DFT results

## ZrS2 (zirconium(IV) sulfide) (No. 11)
r2SCAN results
volume per atom: 20.6 Å3/atom

## RbY(SO4)2 (No. 147)
r2SCAN with spin–orbit coupling results
band gap E_g including spin-orbit coupling (r2SCAN): 6.47 eV

## TeO2 (tellurium(IV) oxide) (No. 43), Sb incorporated on the Te sublattice
r2SCAN with HSE06 band edges results
number of unpaired electrons in the +1 charge state: 0.00
number of unpaired electrons in the 0 charge state: 1
number of unpaired electrons in the -1 charge state: 0.00

## beta-strontium carbodiimide, at 4 GPa
rev-vdW-DF2 results
volume per atom: 16.4 Å3/atom
expt.: SrCN2 (R-3m) at ambient pressure: volume 17.12 Å³/atom (293 K, diffraction)

## cubic Ir (100) on top of orthorhombic K2Se3 (010)
r2SCAN+rVV10 results
remark: this method failed a lab check: work of separation
interfacial work of separation: 2.67 J m-2

## Ag4TiS4 (I-42m)
r2SCAN results
remark: has imaginary modes
electronic contribution to the dielectric constant: 7.08
refr. index: 2.66
birefringence magnitude: 0.108
sub-bandgap reflectance: 0.206
electronic polarizability α_e: 31.3 Å³ per formula unit
highest polar longitudinal optical phonon frequency: 417 cm⁻¹

## K5NbO5 (No. 15)
r2SCAN shifted to the HSE06 gap results
refractive index extrapolated to infinite wavelength: 1.73
electronic contribution to the dielectric constant: 3.00
optical constant n at 589 nm: 1.76
birefringence Δn at long wavelengths: 0.036
Δn(589 nm): 0.045
Abbe no.: 31

## KBrCl2 (No. 194)
r2SCAN results
static relative permittivity: 6.1

## Ba2Cu2ThS5 (C2/m)
r2SCAN results
remark: without LO-TO splitting
highest-frequency Γ mode without LO–TO splitting: 333 cm⁻¹

## Pb2La2O7 (No. 227)
HSE06 results
theoretical band-gap energy: 2.14 eV

## CuAg4Au4 (No. 139)
r2SCAN results
bulk modulus K: 130 GPa

## AgSn2Sb (No. 160)
PBEsol results
elastic-constant Debye temperature T_D: 140.3 K